DFT results

Compound & Space group & Method & ΔHf [eV/atom] & lab value \\
\hline
Os2Y & Fd-3m & PET-OMat-S (machine-learned potential) & -0.3 & Os2Y (P63/mmc): formation enthalpy -74.4 kJ/mol, or -0.257 eV/atom (powder, direct synthesis calorimetry at 1473 K) \\